Compound; Symmetry; Case; Functional; Result; measured
CdAg2Y; No. 225; -; LDA; "average DOS within approximately ±0.2 eV of the Fermi level 0.645 states/eV per atom; average band velocity magnitude at EF 5.289 10⁵ m/s"; -
MnSiN2; P-4m2; -; r²SCAN+rVV10; "largest atomic magnetic moment 3.57 μ_B; saturation magnetization 0.00 T; magnetic energy difference ΔE = E_other − EFM (lowest-energy other order) -610 meV per magnetic atom"; -
Cd2LiP2; No. 139; -; PBEsol; minimum optical phonon frequency ω_min at the Γ point (imaginary modes negative) -123.8 cm-1; -
ZnAl2O4 spinel; Fd-3m; -; PBEsol; "minimum optical phonon frequency ω_min at the Γ point (imaginary modes negative) 187.8 cm-1; mean phonon thermal conductivity κph at a temperature of 300 K 28.35 W m⁻¹ K⁻¹; κl,avg (300 K, no isotope scattering) 29.12 W m⁻¹ K⁻¹"; thermal conductivity 27.3 W/(m K) (ceramic, 97.0% dense, xenon flash)
marcasite-type RuTe2; -; -; r²SCAN; magnetic moment 0.00 Bohr magnetons per atom; -
InN; -; at 15 GPa; PBEsol; "unit-cell parameter a 3.431 Å; c-axis length 5.521 Å; calculated density 7.599 g cm⁻³; mean distance to the closest neighbouring atom 2.089 Å; minimum first-shell distance around In 2.089 Å; maximum first-shell bond length around indium 2.098 Å"; "InN (hexagonal, P63mc) at ambient pressure: a = 3.533, c = 5.693 Å; InN (wurtzite, P63mc) at ambient pressure: density 6.88 g/cm³ (300 K)"
SmGaGe; I41md; -; r²SCAN; formation energy per atom -0.79 eV/atom; -
CsAlSe2O8; No. 147; -; r²SCAN; "ε_inf 2.61; min. optical phonon freq. 61 cm-1; top of the phonon spectrum at Γ with the LO–TO correction applied 977 cm-1; inverse effective dielectric constant (1/ε∞ − 1/ε_0) 0.219"; -
Ge2Si3; C2/m; -; PW91; calculated E_gap 0.42 eV; -
BiBa2NaO; No. 123; -; PBEsol, fully quasi-harmonic; average linear CTE at 300 K from full quasi-harmonic PBEsol calculations 23.7 10⁻⁶/K; -
AgTlTe2; No. 122; -; r²SCAN+rVV10; formation energy per atom -0.12 eV/atom; AgTlTe2 (I-4m2): formation enthalpy -0.1609 eV/atom (298 K, EMF)
Rh2HgS4; No. 227; -; r²SCAN; calculated E_gap 0.86 eV; -
SnSe doped to 10^19.92 cm⁻³ with sodium and grown at 700 °C with the anion chemical potential a fraction 1 of the way from the anion-poor to the anion-rich limit; -; -; HSE (33% exact exchange) defect energies in mass action; "log10 of the free hole concentration p in cm⁻³ 20.06; log₁₀ of the charge carried by compensating defects in e per cm³ 17.06; supersaturation (μ − μ_sat) -0.0518 eV"; -
CaO; -; -; HSE06@PBE; calculated E_gap 5.61 eV; band gap 7.03 eV
Hf8B3Te6; No. 166; -; r²SCAN+rVV10; "calculated density 10.30 g cm⁻³; cohesive energy (E_coh) 5.95 eV/atom; DOS at EF 0.383 per eV per atom"; -
ScSn3; Cmcm; -; PBEsol; "calculated density 6.95 g cm⁻³; DOS at EF 0.38 per eV per atom"; -
rock-salt SrS; Fm-3m; -; GW (G0W0@LDA); calculated min. direct gap 4.607 eV; smallest direct gap 4.83 eV (NaCl structure, 2 K, at X)
RbF3; No. 72; -; HSE06; calculated E_gap 4.43 eV; -
Ga(OH)3·H2O; Pc; no spin; r²SCAN+rVV10; formation energy per atom -1.32 eV/atom; -
Cs2CuF6; I4/mmm; -; r²SCAN; "reaction energy for F2 evolution 0.91 eV per molecule; first-stage gravimetric F2 release capacity 4.3 %"; -
Zn4TeO3; No. 215; -; PBEsol; incompressibility 102 GPa; -
Pt2H; No. 115; -; r²SCAN+rVV10; magnetic moment 0.00 Bohr magnetons per atom; -
MoTaCN; No. 156; -; r²SCAN; "average DOS within approximately ±0.2 eV of the Fermi level 0.256 states/eV per atom; average band velocity magnitude at EF 3.751 10⁵ m/s"; -
CsRhO2; C2/m; -; r²SCAN+rVV10; "largest atomic magnetic moment 0.48 μ_B; abs((N_↑ − N_↓)/(N_↑ + N_↓)) at EF 100 %"; -
hexagonal ZnLiSb; -; -; r²SCAN; "highest hole effective mass in any crystal direction 0.73 m₀; VB1–VB2 splitting at the VBM 0.12 eV; minimum interband spacing to the next-higher band over near-edge electron states 0.16 eV; minimum VB1–VB2 splitting over states near the VBM 0.02 eV; averaged effective mass of the heavier carrier type (electron or hole) 0.29 m₀"; -
CrPdRbF6; No. 216; double counting: following, kelvin: 600; PBEsol+DMFT at 600 K; magnetic-ion PDOS normalized to the total DOS at the poorer DMFT gap edge (0 when the gap is absent or determined by a wide band) 30 %; -
CoB2O4; No. 82; double counting: following, kelvin: 600; PBEsol+DMFT at 600 K, paramagnetic; "calculated energy gap of the paramagnetic state from dynamical mean-field theory 5.3 eV; largest long-time local moment (z component, paramagnetic DMFT) 2.9 μ_B; largest instantaneous local magnetic moment along one axis from DMFT 2.90 μ_B"; -
Ca2YOF5; Imm2; -; r²SCAN; formation energy per atom -4.19 eV/atom; -
Al2NP; P3m1; -; LDA; "elastic stiffness constant C44 50.64 GPa; Hill-averaged Poisson ratio 0.292; Vickers hardness (empirical model) 8.939 GPa; longitudinal sound velocity vl (polycrystalline) 8.479 km s⁻¹; transverse wave speed cT in a polycrystalline solid 4.596 km s⁻¹; θD^el 623.9 K"; -
NbO2Cl; No. 62; -; r²SCAN; ε_inf 4.96; -
Sn6Mn6Mg; No. 191; -; r²SCAN; "largest atomic magnetic moment 3.78 μ_B; saturation magnetization 0.00 T; abs((N_↑ − N_↓)/(N_↑ + N_↓)) at EF 0.0 %; magnetic energy difference ΔE = E_other − EFM (lowest-energy other order) -7 meV per magnetic atom"; ordered moment 2.29 μB (single crystal, for Mn, 5 K, single-crystal neutron diffraction)
Al2BaSi2; No. 139; -; r²SCAN; "flat-surface solar absorptance 57 %; Q_LSP (−ε′/ε″) at 800 nm 0.00; reflectivity at 800 nm 36 %; light transmittance τv of a layer of thickness 10 nm under daylight illumination 25 %; variation of reflectance R with polarisation at 800 nm 7 points; principal plasma energy ratio ħω_p,mid/ħω_p,max 1"; -